Calculated properties

Ca2TeSe [P4/mmm]
functional: GGA-PBEsol
incompressibility: 45 GPa

Hf2Ru4BeAs [P4/mmm]
functional: r²SCAN
incompressibility: 218 GPa

LuPd2Sn [Fm-3m]
functional: GGA-PBEsol
incompressibility: 133 GPa

C15 NaPt2 [Fd-3m]
functional: GGA-PBEsol
incompressibility: 142 GPa

Pt2Au7In3 [P4/mmm]
functional: r²SCAN
incompressibility: 144 GPa

hexagonal close-packed ruthenium metal, at a pressure of 1.5 GPa
functional: PET-OMAD-S (machine-learned potential)
incompressibility: 332 GPa
lab value: Ru (P63/mmc) at ambient pressure: bulk modulus = 320.8 GPa (298 K, isothermal)

MoVC2 [R-3m]
functional: PET-OMAD-S (machine-learned potential)
incompressibility: 307 GPa

VW [Pm-3m]
functional: GGA-PBEsol
incompressibility: 265 GPa

Ra2AuBi [Fm-3m]
functional: r²SCAN+rVV10
incompressibility: 32 GPa

fluorite-type strontium fluoride, at a pressure of 6 GPa
functional: PET-OMAD-S (machine-learned potential)
incompressibility: 98 GPa
lab value: SrF2 (cubic, Fm-3m) at ambient pressure: bulk modulus = 70 GPa (293 K, polycrystal average from single-crystal data)

GdB4 [P4/mbm]
functional: GGA-PBE
incompressibility: 174 GPa
lab value: bulk modulus = 177.2 GPa (powder, 295 K, diamond-cell XRD to 10 GPa)

TaNb2Si6 [C222]
functional: PET-OMat-S (machine-learned potential)
incompressibility: 175 GPa

GeSi5C5Sn [P3m1]
functional: MACE-MPA-0 (machine-learned potential)
incompressibility: 147 GPa

PdCr2O6 [P42/mnm]
functional: GGA-PBE
incompressibility: 227 GPa

AgCdVO4 [Cmcm]
functional: r²SCAN
incompressibility: 109 GPa

B2 cobalt aluminide
functional: MACE-MPA-0 (machine-learned potential)
incompressibility: 190 GPa
lab value: bulk modulus = 162 GPa

Tl2YAgTe3 [P21/m]
functional: r²SCAN+rVV10
incompressibility: 35 GPa

YThW2N6 [Imm2]
functional: r²SCAN
incompressibility: 271 GPa

TiMo2B6 [R-3m]
functional: r²SCAN
incompressibility: 293 GPa

MgHg2Te3 [P3m1]
functional: GGA-PBEsol
incompressibility: 40 GPa

chalcopyrite cadmium silicon arsenide
functional: GGA-PBEsol
incompressibility: 67 GPa

Ba2Sc2O5 [I4122]
functional: r²SCAN
incompressibility: 113 GPa

HfNiGe [F-43m]
functional: PET-OMAD-S (machine-learned potential)
incompressibility: 146 GPa

K4H3I [Pm-3m]
functional: GGA-PBEsol
incompressibility: 13 GPa

LaTa8N [I4/mmm]
functional: r²SCAN
incompressibility: 180 GPa

Sc2AgRh [P4/mmm]
functional: GGA-PBEsol
incompressibility: 121 GPa

Mg4Ag4SbAs3 [P-43m]
functional: PET-OMAD-S (machine-learned potential)
incompressibility: 69 GPa

cubic aluminum arsenide, ε_[001] = +0.5%, uniaxial
functional: GGA-PBEsol
incompressibility: 72 GPa
lab value: unstrained AlAs (zincblende, F-43m): bulk modulus = 77 GPa

Zr4Co4Sb3P [P-43m]
functional: PET-OMat-S (machine-learned potential)
incompressibility: 127 GPa

MgZnO2 [P-4m2], +1.6% biaxial strain in the (100) plane
functional: GGA-PBEsol
incompressibility: 123 GPa

rock-salt scandium bismuthide [Fm-3m]
functional: GGA-PBEsol
incompressibility: 64 GPa

Ni5Be2Al [P4/mmm]
functional: r²SCAN
incompressibility: 200 GPa